First-principles data

Formula & Space group & System & Theory & Remark & Result & expt. \\
\hline
layered CoLiO2 & R-3m & - & PBEsol & - & mean electron effective mass 1.53 electron masses & - \\
LiBaF3 & Pm-3m & - & PBEsol & - & volume 12.4 Å³ per atom & - \\
TiTaCAl & R3m & - & PBE & - & volume 14.3 Å³ per atom & - \\
cubic CdTe & - & 3 GPa & PBEsol & - & hole mass (harmonic mean over directions) 0.155 m_e; shear modulus (Hill average) 12.64 GPa; Young's modulus (Hill average) 35.25 GPa; elastic constant C11 65.12 GPa; elastic constant C12 50.62 GPa & CdTe (F-43m) at ambient pressure: hole mass 0.72 mₑ (of the heavy hole), shear modulus 14.2 GPa; CdTe (cubic, F-43m) at ambient pressure: Young's modulus 36.52 GPa; CdTe (zinc blende, F-43m) at ambient pressure: C11 53.3 GPa; CdTe (zincblende, F-43m) at ambient pressure: C12 36.81 GPa (298 K) \\
alpha-PtO2 & P63mc & 2D sheet, 2 monolayers & PBE+D3(BJ) & - & mean distance to the nearest neighbour 2.046 Å; height between the outermost atoms 6.183 Å; mean spacing of the layers 4.286 Å & - \\
HfZr2N3 & P-3m1 & - & MACE-MPA-0 (machine-learned potential) & - & volume 12.0 Å³ per atom & - \\
GaAgP2S6 & C2 & - & optB86b-vdW & - & density 3.48 g/cm³; energy above competing phases 11 meV/atom & - \\
BiLiTeO6 & Imma & +0.5% equibiaxial strain in (001) & r2SCAN & - & mean electron effective mass 0.37 electron masses & - \\
Tl3CaF & P4/nmm & - & r2SCAN+rVV10 & - & highest plasma frequency of any direction 5.56 eV; difference between the highest and the lowest plasma frequency 4.72 eV & - \\
6H-perovskite Ru2NiBa3O9 & - & - & r2SCAN & - & largest atomic moment 1.72 μB; magnetisation 0.00 T; lead of parallel spins over the best other order -27 meV per magnetic atom & - \\
FeSc2 & I4/mcm & - & PET-OMAD-S (machine-learned potential) & without LO-TO splitting & highest zone-center phonon frequency 255 cm⁻¹ & - \\
calcite CaCO3 & R-3c & 10 GPa & r2SCAN & - & volume 11.1 Å³ per atom & CaCO3 (R-3c) at ambient pressure: volume 12.20 Å³/atom (diffraction) \\